We ran r²SCAN+rVV10 on melt-quenched amorphous SiO2-Al2O3 (molar ratio 82.4:17.6) (remark: a learned potential made the glass) and found that its isochoric specific heat capacity from harmonic phonons at 500 K is 0.982 kJ/(kg K) and its isochoric specific heat capacity from harmonic phonons at 600 K is 1.04 kJ/(kg K). We ran r2SCAN on TmNiSb (F-43m) (for T = 600 K) and found that its cubic anharmonic force as a percentage of the harmonic force at classical thermal displacements is 19, its percentage of the inverse lifetime of heat-carrying phonons due to four-phonon collisions is 12 and its coherence contribution to lattice thermal conductivity in percent is 2. When Mo3W (Pm-3n) is calculated with vdW-DF3-opt2, the volume per atom is 15.9 A^3/atom. We ran HSE06 on RbFeGaF6 (P312) and found that its unit cell dimension a is 5.408 Å, its unit-cell edge length c is 6.033 Å, its crystallographic density Dx is 3.533 g/cm³, its ⟨dNN⟩ is 2.028 Å, its d_min(Rb–first shell) is 2.846 Å and its longest Rb–X distance (X = first-shell neighbor) is 2.846 Å. When 3R graphite (carbon) (uniaxial strain ε = +1% along [11-20]) is calculated with GFN1-xTB (tight binding), the volume per atom is 8.6 A^3/atom. In the lab, unstrained C (R-3m) shows a volume of 8.74 Å³/atom (diffraction). When Ca2Co3O8 (P-1) is calculated with r²SCAN+U, the shear modulus μ is 60.6 GPa, the modulus of elasticity is 160 GPa, the Poisson ratio is 0.32, the crystallographic density Dx is 4.43 g/cm³, the hydrostatic bulk modulus is 146 GPa and the A^U is 1.1. We ran PBEsol on Li8TeSe3O16 (P2) and found that its median energy of optical transitions is 8.907 eV. We ran HSE06 + SOC on the In0.3125Al0.6875As0.3125P0.6875/GaAs interface on GaAs(110) and found that its VBO (In0.3125Al0.6875As0.3125P0.6875 relative to GaAs) is -0.675 eV, its theoretical energy gap of In0.3125Al0.6875As0.3125P0.6875 is 2.044 eV and its theoretical energy gap of GaAs is 1.304 eV. We ran evGW0@PBEsol on Cu2AlBSe4 (I-4) (uniaxial strain ε = -3% along [001]) and found that its theoretical electronic band gap is 2.28 eV. When Ta3IrN (Cmcm) is calculated with r2SCAN, the average partial charge on tantalum by Bader partitioning is 1.30 e, the average partial charge on iridium by Bader partitioning is -1.99 e and the average partial charge on nitrogen by Bader partitioning is -1.91 e. When Pb3Sn3SSe5 (P3m1) is calculated with r2SCAN, the volume per atom is 28.1 A^3/atom. We ran PBEsol on LaIrRh (Imma) (remark: without LO-TO splitting) and found that its ω_max(Γ) is 228 cm^-1. When Cu2MgSiSe3S (Cm) is calculated with r2SCAN, the frequency of the most intense Raman mode is 264 cm^-1, the percentage share of the strongest Raman line in the spectrum's area is 36, the Raman scattering efficiency of the most intense mode is 2500 ×10⁻⁹ per cm per sr, the total Raman scattering efficiency S is 7100 ×10⁻⁹ per cm per sr and the ⟨ε∞⟩ is 6.88. When Y3Mg3CuSn2 (P-62m) is calculated with r2SCAN, the color coordinate L* is 78, the CIELAB a* is 0.00, the b* coordinate in CIELAB colour space is 3 and the C* is 3. We ran r2SCAN on Ba2SrRuO6 (I4/m) and found that its Ru local moment is 1.07 Bohr magnetons. We ran r²SCAN+rVV10 shifted to the HSE06 gap on BiICl2 (C2/m) and found that its zero-frequency electronic refractive index is 2.25, its ε∞ is 5.08, its refractive index at 589 nm is 2.40, its long-wavelength refractive-index anisotropy is 0.264, its birefringence at 589 nm is 0.351 and its Abbe number Vd is 11.